Simulation summary

Task: estimate the r2SCAN+rVV10 result for CrTiN₂ (space group C2/m).
Answer: volume 9.1 Å³/atom

Task: estimate the DFT (PBEsol) result for CdZnMg₄S₆ (space group C2/m) (at 15 gigapascals).
Answer: volume 15.3 Å³/atom

Q: What does r2SCAN meta-GGA give for BaGeAs₂O₈ (space group C2/m) ((001)-plane biaxial strain: +1.6%)?
A: The volume is 14.4 Å³/atom.

Q: What does HSE12s give for Sn₄Rh₄CaSr (space group Cmmm) (-1.5% [001] uniaxial strain)?
A: The volume is 21.8 Å³/atom.

Task: estimate the optB88-vdW result for GaInSbAs (space group P3m1).
Answer: volume 30.4 Å³/atom

Task: estimate the r2SCAN+rVV10 result for Mn₆GePo₄ (space group P4/nmm).
Answer: volume 26.8 Å³/atom

Task: estimate the r2SCAN+rVV10 result for SnSe₂ (space group R3̄m).
Answer: volume 26.8 Å³/atom
Experiment gives SnSe2 (P-3m1) a volume of 25.74 Å³/atom (diffraction).

Task: estimate the r2SCAN meta-GGA result for BeGeN₂ (space group Pna2₁).
Answer: volume 9.2 Å³/atom

Q: What does r2SCAN+U give for CrAl₇Bi₄O₁₈ (space group P2)?
A: The volume is 12.1 Å³/atom.

Task: estimate the r2SCAN+rVV10 result for Ca2BiSb2 (space group P4/mbm).
Answer: volume 30.1 Å³/atom

Task: estimate the r2SCAN meta-GGA result for BaCaTe2 (space group P4/mmm).
Answer: volume 38.9 Å³/atom

Task: estimate the r2SCAN meta-GGA result for GaFe₂Sm₆ (space group Immm).
Answer: volume 26.7 Å³/atom

Task: estimate the r2SCAN meta-GGA result for PdZnSr₂O₅ (space group Cmc2₁).
Answer: volume 13.3 Å³/atom

Q: What does BEEF-vdW give for Ag₃Au₂Ca₂ (space group C2/m)?
A: The volume is 23.2 Å³/atom.

Task: estimate the r2SCAN meta-GGA result for PbLi₂K₂O₄ (space group C2/m).
Answer: volume 13.5 Å³/atom

Task: estimate the r2SCAN meta-GGA result for Hg₂MgSSe₂ (space group P3m1).
Answer: volume 21.9 Å³/atom

Task: estimate the r2SCAN+rVV10 result for BiLa₇O₁₂ (space group P3m1).
Answer: volume 16.2 Å³/atom

Q: What does r2SCAN+rVV10 give for Au₂AgCo₃Sb₆ (space group R3̄)?
A: The volume is 19.6 Å³/atom.

Q: What does r2SCAN+rVV10 give for Cs2Sr3Ti4O11F2 (space group Amm2)?
A: The volume is 13.6 Å³/atom.

Task: estimate the r2SCAN+rVV10 result for SnGe3Te4 (space group R3m).
Answer: volume 28.8 Å³/atom

Task: estimate the r2SCAN+rVV10 result for LiZn3AlO8H8Br4Cl2 (space group P1).
Answer: volume 13.6 Å³/atom

Q: What does r2SCAN meta-GGA give for Al₂BiSbO₈ (space group Cmmm)?
A: The volume is 10.7 Å³/atom.

Task: estimate the DFT (PBEsol) result for Al₂Ir₂Fe₂NiTi (space group P4̄m2) (remark: not the ground state).
Answer: volume 12.6 Å³/atom

Q: What does DFT (PBEsol) give for GaIn₆As₇ (space group R3)?
A: The volume is 27.4 Å³/atom.

Task: estimate the r2SCAN meta-GGA result for Ca2RhPd3Ga4 (space group P-4m2).
Answer: volume 18.5 Å³/atom

Q: What does CHGNet 0.3.0 (machine-learned potential) give for CaRu2S5O (space group Cm) (+1% uniaxial strain along [100])?
A: The volume is 17.1 Å³/atom.

Q: What does r2SCAN meta-GGA give for CaK₂H₃F (space group Immm)?
A: The volume is 19.3 Å³/atom.

Q: What does r2SCAN meta-GGA give for ZrY₂As₃ (space group I4/mmm)?
A: The volume is 23.0 Å³/atom.

Q: What does r2SCAN meta-GGA give for Ti₃MnBiGd₃O₁₄ (space group R3̄m)?
A: The volume is 11.9 Å³/atom.

Task: estimate the r2SCAN+U result for Co₅La₄BaO₁₅ (space group P1̄).
Answer: volume 11.8 Å³/atom

Task: estimate the HSE06 hybrid DFT result for half-Heusler PtMgSb (space group F4̄3m) ((110)-plane biaxial strain: -0.5%).
Answer: volume 20.5 Å³/atom

Q: What does r2SCAN+U+rVV10 give for CrInPbCl₆ (space group P312)?
A: The volume is 29.1 Å³/atom.